First-principles data

VPt2Al3 (space group Pmma)
functional: r2SCAN
net moment: 0.00 μB per atom

NiRh14Ir (space group Amm2)
functional: r2SCAN
net moment: 0.00 μB per atom

Ti3Nb2 (space group I4/mmm)
functional: r2SCAN
net moment: 0.00 μB per atom

Cl₃F₃Mn₂Na₂ (space group #155)
functional: r²SCAN+U
net moment: 0.00 μB per atom

AuBr₃ClFe (space group #1)
functional: r²SCAN+U+rVV10
net moment: 0.00 μB per atom

C₂₄H₂₄CuN₆O₈S₂ (space group #2)
functional: r²SCAN+rVV10
net moment: 0.02 μB per atom

FeHO₂ (space group #160)
functional: r²SCAN+U+rVV10
net moment: 0.00 μB per atom

anti-ThCr2Si2-type BiGd₂O₂, +2% biaxial strain parallel to (001)
functional: HSE06
net moment: 2.80 μB per atom

MnF₃·3H₂O (space group #14)
functional: r²SCAN+U+rVV10
net moment: 0.31 μB per atom

FeKO₃ (space group #148)
functional: SOGGA
net moment: 0.00 μB per atom

TaCo3 (space group I4/mmm)
functional: PBEsol+SOC
net moment: 0.56 μB per atom

C₁₆H₁₄CuN₈ (space group #14)
functional: r²SCAN+rVV10
net moment: 0.03 μB per atom

Fe₄GaGeIr₂ (space group #115)
functional: r2SCAN
net moment: 1.40 μB per atom

C₂RhU₂(0 0 1) (space group #139), 12.3 Å thick
functional: PBEsol+SOC
net moment: 0.30 μB per atom

Ca₈Co₃O₂₈Si₈Zn (space group #81)
functional: r²SCAN+U
net moment: 0.06 μB per atom

CrF₆Pb₂ (space group #2)
functional: r²SCAN+U
net moment: 0.00 μB per atom

B₈GaV₃ (space group #187)
functional: r2SCAN
net moment: 0.00 μB per atom

AsSeU (space group #129)
functional: WC
net moment: 0.75 μB per atom
expt.: saturation moment per atom = 0.43 μB (4.2 K, spontaneous moment from easy-axis magnetisation)

Ba₃OPb (space group #194)
functional: r2SCAN
net moment: 0.00 μB per atom

Al₄Cu₄P₁₂Se₄Si₇ (space group #1)
functional: HSE06
net moment: 0.00 μB per atom

Sr4Mg8In3Ga3Al2N16 (space group Cm)
functional: r2SCAN
net moment: 0.00 μB per atom

O₃Sm₂ (space group #12)
functional: r2SCAN
remark: 4f moments left out
net moment: 0.00 μB per atom

CsF₃MnO₃P (space group #20)
functional: r²SCAN+U
net moment: 0.00 μB per atom

MnPd2Pb (space group Fm-3m), +2.4% biaxial strain in the (001) plane, other dimensions held
functional: LDA
net moment: 1.08 μB per atom

Al2TiO5 (space group C2/c)
functional: r2SCAN
net moment: 0.00 μB per atom

LiN₈Na₄Np₃ (space group #166)
functional: r2SCAN
net moment: 0.00 μB per atom

Au₂Pt₃, film with its surfaces parallel to the (0001) planes, ≈12-Å-thick layer, film plane {111} in the underlying cubic frame, outermost Pt exchanged for Ni
functional: r2SCAN
remark: doubtful
net moment: 0.40 μB per atom

PuAgSn (space group P63/mmc)
functional: r2SCAN
net moment: 1.93 μB per atom

BaNa₂O₇Pu₂ (space group #139)
functional: r2SCAN
net moment: 0.00 μB per atom

Cl₄CuLiMn (space group #74)
functional: r²SCAN+U
net moment: 0.00 μB per atom

Ba₂O₆SrU (space group #14)
functional: r2SCAN
net moment: 0.00 μB per atom

Gd2RhAu (space group Amm2)
functional: r2SCAN
net moment: 3.69 μB per atom